In the lab, SiO2 (P3121) at ambient pressure shows a volume of 12.56 Å³/atom (diffraction). When α-quartz SiO2 (P3221) (at 8 GPa) is calculated with PBEsol, the volume is 11 Å3/atom.
We ran r2SCAN+rVV10 with HSE06 band edges on Li on Zn's site in ZnSiSb2 (I-42d) (in the growth that favours it most) and found that its formation energy at the VBM for charge state 0 is 1.08 eV and its formation energy at the VBM for charge state -1 is 1.10 eV.
When Y₄Ni₂C₅ (Pmm2, orthorhombic) is calculated with r2SCAN, the plasma energy ħω_p is 2.51 eV, the root mean square (RMS) electron velocity on the Fermi surface is 3.80 ×10⁵ m/s, the ρλ is 31.0 ×10⁻¹⁶ Ω m², the lowest Drude plasma frequency is 0.88 eV, the max. plasma freq. is 3.88 eV and the resistivity scaling figure of merit ρλ for the best axis is 13.4 ×10⁻¹⁶ Ω m².
We ran the study of doping limits (r2SCAN, against HSE06's band edges) on CsTmW2O8 (P-3m1) and found that its p-type pinning level E_pin − E_VBM is 2.48 eV.
When Ca₃N₂ (C2/m, monoclinic) is calculated with r2SCAN, the mean on-site interatomic force constant (IFC) for Ca is 124 N/m and the mean on-site interatomic force constant (IFC) for N is 109 N/m.
We ran r2SCAN on Zr₃Se₂S₂ (C2/m, monoclinic) and found that its total magnetic moment per atom is 0.0 Bohr magnetons per atom.
When BaSr₂AsN (P4/mmm, tetragonal) is calculated with r2SCAN+rVV10, the shear modulus is 37.7 GPa, the tensile modulus is 90.3 GPa, the Poisson's ratio (μ) is 0.20, the mass density is 4.79 g/cm3, the bulk modulus of elasticity is 50.0 GPa and the AU is 0.31.
When La₂PdGa₂ (C2/m, monoclinic) is calculated with r2SCAN, the plasma energy ħω_p is 2.17 eV, the root mean square (RMS) electron velocity on the Fermi surface is 3.53 ×10⁵ m/s, the ρλ is 39.4 ×10⁻¹⁶ Ω m², the lowest Drude plasma frequency is 1.89 eV, the max. plasma freq. is 2.57 eV and the resistivity scaling figure of merit ρλ for the best axis is 29.4 ×10⁻¹⁶ Ω m².
When Ti₄MoTe₄ (I4/m, tetragonal) is calculated with HSE06, the maximum absolute site-projected moment within Ti spheres is 0.92 μB.
We ran sX-LDA on Ba4ZnCuO6 (C2/m) and found that its largest local spin magnetic moment μ_spin is 0.760 μB.
When Zn₂FeV₃O₈ (R3̄m, rhombohedral) is calculated with r2SCAN+U, the mean Bader effective charge QB of Zn is 1.34 e, the mean Bader effective charge QB of Fe is 1.88 e, the mean Bader effective charge QB of V is 1.95 e and the mean Bader effective charge QB of O is -1.30 e.
When CsBiSb (C2/m, monoclinic) (temperature: 600, bands: hse06, carriers: holes, doping: 19) is calculated with strained cells' stresses (r2SCAN+rVV10), the longitudinal elastic constant cl (input to AMSET) is 26 GPa.
We ran r2SCAN+D3(BJ) on Os₃O₆Br₅Cl (Fmm2, orthorhombic) (under uniaxial strain of +2% in the [100] direction, other dimensions fixed) and found that its electronic density of states near the Fermi level (within about 0.4 eV) is 0.680 states/eV per atom, its total energy per atom referenced to zero strain is 5.601 meV per atom and its uniaxial normal stress (compression negative) is 4.436 GPa.
We ran r2SCAN on Fe₃Ni₄Al(1 1 4) surface (I4/mmm, tetragonal) and found that its surface formation energy is 2.1 J/m2.
We ran DD-r2SCANH with spin-orbit coupling on orthorhombic ZnSiN₂ and found that its difference between the lowest direct and fundamental band gaps (E_dir − Eg) in DD-r2SCANH is 0.31 eV.
We ran r2SCAN+rVV10 on Li2SrThCl8 (P2/m) and found that its effective mass of electrons at an angle of 21° to the normal of the (100) plane is 26 m0.
We ran r2SCAN+rVV10 on MgBeO₂(1 0 1) surface (I4̄2d, tetragonal) and found that its surface formation energy is 1.8 J/m2.
When Ag₂HgF₆ (P1̄, triclinic) is calculated with r2SCAN+rVV10, the conduction-band effective mass is 3.40 m0.
When Ni₃Ge₄(0 0 1) surface (C2/m, monoclinic) (NiGe termination above Ge) is calculated with r2SCAN, the surface relaxation Δz of the outer Ge atoms (relative to the slab center, outward positive) is -0.12 Å and the surface relaxation Δz of the outer Ni atoms (relative to the slab center, outward positive) is -0.16 Å.
We ran r2SCAN on UIrB₃ (P6₃/mmc, hexagonal) and found that its absolute value of the spin moment μS at the U site (SOC included) is 1.11 μB and its net spin moment with SOC is 1.34 μB per formula unit.
We ran r2SCAN on ScNi₆Ga₆ (Immm, orthorhombic) and found that its saturation magnetisation μ_0M_s is 0.052 T and its spin polarization P at the Fermi energy is 27 %.
When Pb₃SSe₂(0 1 0) surface (P2₁/m, monoclinic) (t_film = 8.5 Å) is calculated with PBEsol, the theoretical minimum direct band gap is 1.151 eV.
When U₃ZrC₄ (P2/c, monoclinic) is calculated with r2SCAN, the volume is 15 Å3/atom.
We ran r2SCAN on half-Heusler MnPtSn (F-43m) (remark: metallic, and in good metals electrons carry most of the heat) and found that its Wiedemann–Franz estimate of the electron thermal conductivity in PBEsol at room temperature is 76 W/m-K, its bulk/shear modulus ratio is 3.76, its longitudinal wave velocity is 3.90 km s⁻¹, its transverse elastic wave velocity vt is 1.73 km s⁻¹, its average sound velocity is 1.95 km s⁻¹, its Debye temperature is 214 K and its minimal lattice thermal conductivity (k_min) is 0.56 W/m-K.